Calculated properties

crystal & space group & case & method & result & experimental value \\
\hline
orthorhombic TaNi2Ir & No. 63 & - & r²SCAN & unscreened Drude plasma frequency ħω_p 2.14 eV; minimum unscreened plasma energy over polarizations 1.83 eV; lowest plasmon excitation energy 16.71 eV; solar absorptivity of the opaque material 39 %; luminous transmittance T_lum for a 10 nm thin film 12 %; energy width ΔE of the hyperbolic window 0.00 eV & - \\
Heusler MgNi2In & No. 225 & - & r²SCAN & ρ(300 K) 6.3 micro-ohm cm & - \\
Heusler Co2MnGa & Fm-3m & double counting: fixed, bands: pbesol, kelvin: 600 & PBEsol+DMFT at 600 K with a fixed double counting, paramagnetic & DMFT gap in the paramagnetic phase 0.0 eV; long-lived local magnetic moment (DMFT) 3.29 μB; instantaneous local moment from dynamical mean-field theory 3.5 μB & Co2MnGa (L2_1 full Heusler, Fm-3m): band gap = 0 eV (metallic, no gap) \\
Sr2ZnNAs & P21/m & (100) surface, 6.5 Å film & HSE12s & calculated band gap 0.90 eV & - \\
monoclinic Ca4O3F2 & No. 12 & 600 K & r²SCAN & median free path ℓ of the phonons that carry heat 9.5 nm; median group speed of heat-conducting phonon modes 3.4 km/s; median τ of heat-carrying phonons 2.4 ps & - \\
ScMnRh2 & P4/mmm & - & r²SCAN & shear modulus 74.9 GPa; modulus of elasticity in tension 194 GPa; Poisson's ratio 0.30; density 8.36 g cm⁻³; modulus of hydrostatic compression 159 GPa; elastic anisotropy index Aᵁ 0.03 & - \\
NaTl-type LiGa(110)/rock-salt ThP(100) interface & - & - & r2SCAN+rVV10 & work of separation 1.34 J/m2; shortest nearest-neighbor distance across the interface 2.47 angstrom; ΔΦ (film relative to the substrate) 0.694 eV & - \\
CrFeAl4 & P4/mmm & - & r²SCAN & Cr 3d orbital occupancy per atom 5.4; mean energy of the filled chromium 3d states measured from the Fermi level -1.85 eV; Fe 3d orbital occupancy per atom 7.1; mean energy of the filled iron 3d states measured from the Fermi level -1.72 eV; Al 3p orbital occupancy per atom 2.2; mean energy of the filled aluminum 3p states measured from the Fermi level -4.07 eV & - \\